DFT results

[SCAN] TiSi3C4 (P3m1) (remark: doubtful: it includes the strain energy of another functional's geometry): heat of formation = -0.26 eV per atom
[HSE] K2CO3 (P21/c): calculated VBM–CBM gap = 5.77 eV
[LDA] SnHfO3 (R-3), two-dimensional (2D) nanosheet, layer count 2: cleavage energy E_cl = 0.27 J/m^2
[PET-OMAD-S (machine-learned potential)] rock-salt TlI: longitudinal wave speed c_L in a polycrystal = 1.907 km/s, isotropic aggregate V_S = 0.949 km/s, Debye temperature derived from elastic moduli = 92.26 K [experiment: TlI (Cmcm): Debye temperature = 103 K (polycrystal, calorimetric, specific heat at 1.7-20 K)]
[GGA-PBE] Li2MnSiO4 (Cmc2_1): total magnetic moment per atom = 0.00 μB per atom
[MACE-MPA-0+D3(BJ) (machine-learned potential)] Sb2SSeTe (R3m), two-dimensional (2D) nanosheet, layer count 3: cleavage energy E_cl = 0.42 J/m^2
[HSE06@PBE] zinc-blende BP (F-43m), under uniaxial strain of -1% in the [111] direction: calculated VBM–CBM gap = 1.89 eV [experiment: unstrained BP (adamantine, F-43m): band gap = 2.0 eV (300 K)]
[the study of doping limits (r2SCAN, against HSE06's band edges)] Ag3Mg2TaO6 (P6_322): p-type pinning level E_pin − E_VBM = -0.03 eV, n-type doping limit below the CBM = 0.68 eV
[VASP (PBEsol with hybrid band edges)] SnSe, doped with 10^19 cm⁻³ Na, grown at 500 °C with anion share 1: decimal logarithm of the hole number density per cubic centimetre = 19.23, log₁₀ of the concentration of compensating charges in cm⁻³ = 14.15, log10 of the solid solubility limit in atoms/cm³ = 20.05, supersaturation of the dopant = -0.318 eV
[PBEsol+DMFT at 600 K with a fixed double counting] NiTi2S4 (C2/m), double counting: fixed, kelvin: 600: magnetic-ion contribution to the states at the poorer edge of the DMFT gap (0 if there is no gap or a wide band sets it) = 0.0 %
[HSE] Cs2NSe6 (P-1): calculated VBM–CBM gap = 1.74 eV
[AFQMC on cohesion (against r2SCAN)] ZnBeS2 (I-42d): AFQMC correction to the cohesive energy = 0.00 eV per atom
[PET-MAD-S 1.6 (machine-learned potential)] cubic Li2S, (110)-plane biaxial strain: +3%, cell clamped out of plane: lowest optical phonon frequency at Γ (imaginary shown as negative) = 276.5 cm^-1
[r²SCAN] BaSiH (Cmcm): crystallographic density D_x = 3.86 g cm⁻³, energy relative to competing phases = 90 meV atom⁻¹, cohesive energy = 3.47 eV per atom, electronic density of states at the Fermi level N(E_F) = 0.26 per eV per atom
[PET-MAD-S 1.6 (machine-learned potential)] Zr4Al2CN (P-3m1): G_H = 97.26 GPa, Hill Young's modulus E_H = 231.4 GPa, elastic constant C11 = 258.4 GPa, elastic constant C12 = 57.27 GPa, elastic constant C13 = 66.00 GPa, elastic constant C33 = 223.7 GPa
[LDA] CaNiPI (R3m), two-dimensional (2D) nanosheet, layer count 3 (remark: doubtful): cleavage energy E_cl = 0.18 J/m^2
[r2SCAN+U] Cs2TlNiO4 (I-4): maximum local magnetic moment = 1.89 Bohr magnetons, saturation magnetization = 0.00 T, ferromagnetic stabilization energy relative to the lowest competing magnetic order = -2 meV per magnetic atom
[GGA-PBE] TmAlO3 perovskite: heat of formation = -3.33 eV per atom
[r²SCAN] Li3Al2(PO4)3 (P1): r2SCAN electronic dielectric constant = 2.30
[r2SCAN+rVV10] Cs2TiS6 (C2/c): crystallographic density D_x = 3.29 g cm⁻³, energy relative to competing phases = 91 meV atom⁻¹, cohesive energy = 3.82 eV per atom
[PET-OMAD-S (machine-learned potential)] CsCl-type CaPd (Pm-3m): longitudinal wave speed c_L in a polycrystal = 3.808 km/s, isotropic aggregate V_S = 1.790 km/s, Debye temperature derived from elastic moduli = 218.0 K
[r2SCAN+U] FeVO4 (Imma): total magnetic moment per atom = 0.00 μB per atom
[r²SCAN] Co2Zn3 (P4132): crystallographic density D_x = 8.40 g cm⁻³, energy relative to competing phases = -23 meV atom⁻¹, cohesive energy = 2.84 eV per atom, electronic density of states at the Fermi level N(E_F) = 0.46 per eV per atom
[HSE] ZnGa2GeN4 (P-42m): calculated VBM–CBM gap = 2.68 eV [experiment: ZnGa2GeN4 (alloy, P63mc): band gap = 3.02 eV]
[MS2] ordered Al0.75Ga0.25As (P-43m): cell volume per atom = 23.0 Å^3/atom
[PET-OMAD-S (machine-learned potential)] YAl2Si2 (P-3m1): bulk modulus B_0 = 80 GPa
[r²SCAN] CaCu2ThS4 (P-3m1): heat of formation = -1.44 eV per atom
[r2SCAN+rVV10] Cs2RbMnCl6 (P2_1/c) (remark: the magnetic order is undecided): total magnetic moment per atom = 0.40 μB per atom
[Boltzmann equation in PET-MAD (on a structure that the potential relaxed and DFT didn't)] BaZn2N2 (P-3m1), temperature: 300, grain: 50: mean lattice thermal conductivity κ_L at 300 K (BTE, machine learning potential) = 3.70 W/(m K), BTE-calculated κ_latt in the direction of easiest heat flow at 300 K (ML interatomic potential) = 3.80 W/(m K), smallest principal value of the MLIP-based BTE lattice thermal conductivity tensor at 300 K = 3.60 W/(m K), MLIP-based Boltzmann-transport lattice thermal conductivity anisotropy (highest/lowest direction) at 300 K = 1.04, mean lattice contribution to the thermal conductivity at 300 K with all elements monoisotopic (Boltzmann equation, machine-learnt potential) = 3.70 W/(m K), mean frequency-normalised phonon linewidth at 300 K from MLIP-based Boltzmann transport = 5.0 %
[GGA-PBEsol] RbHg2 (Imma): intrinsic coherence length ξ_0 = 403 nm, λ_ep⟨(ħω)²⟩ = 18 meV², superconducting gap variation over the Fermi surface = 84 %, defect-free London length λ_L = 66 nm, logarithmic average phonon frequency ω_log = 4.1 meV
[a study of an altermagnet's splitting in HSE06 (with r2SCAN+U's k-mesh correction)] VOF2 (Pna2_1): average altermagnetic spin splitting (HSE06) = 0.004 eV
[LDA] HfZrC2 (P4/mmm): electronic density of states near the Fermi level (within about 0.4 eV) = 0.152 states/eV per atom